Experimentally, BAs (F-43m) at ambient pressure has a volume of 13.63 Å³/atom (diffraction). According to GFN1-xTB (tight binding), cubic boron arsenide [F-43m] (P = 5 GPa) has a volume of 12.7 Å3/atom.

At the revPBE level, Cd1 Pb2 S2 Se1 [P-3m1] shows a calculated Eg^dir of 0.805 eV.

According to TPSS, Ag1 Cu2 Ir1 [C2/m] has a calculated energy gap of 0.00 eV.

According to r²SCAN+rVV10, O4 Ta1 Ti1 [Cmmm] has an optical transmission window width above the lowest-energy plasmon of 2.71 eV, a width of the spectral range with hyperbolic behavior of 0.14 eV, a CIE 1976 a,b chroma of 16, a CIELAB lightness of 36, a color coordinate a* of 15 and a b* of -3.

According to GGA-PBE, α-lithium iridate [C2/m] has a net spin moment of 0.00 μ_B/atom.

According to LDA, Cr3Te [Fm-3m] has a net spin moment of 0.20 μ_B/atom.

At the GGA-PBEsol level, rubidium indium diselenide [R-3m] shows a C13 of 23.50 GPa, a C33 of 67.94 GPa, a C44 of 20.40 GPa, an isotropic Poisson ratio (VRH) of 0.289, a polycrystalline P-wave velocity of 3.506 km s⁻¹ and a speed of sound (shear waves, polycrystal) of 1.910 km s⁻¹.

At the r²SCAN+U fit to orders level, Cl5 Mn2 Rb1 [P6/mmm] shows a magnon bandwidth W from a fit to the energies of magnetic configurations of 16 meV, a Curie-Weiss temperature from energy mapping of -191 K, a spin-wave speed c from a spin model fitted to the energies of magnetic orderings of 7.1 km s⁻¹ and a Néel temperature in the mean-field approximation from a fit to the energies of magnetic configurations of 160 K.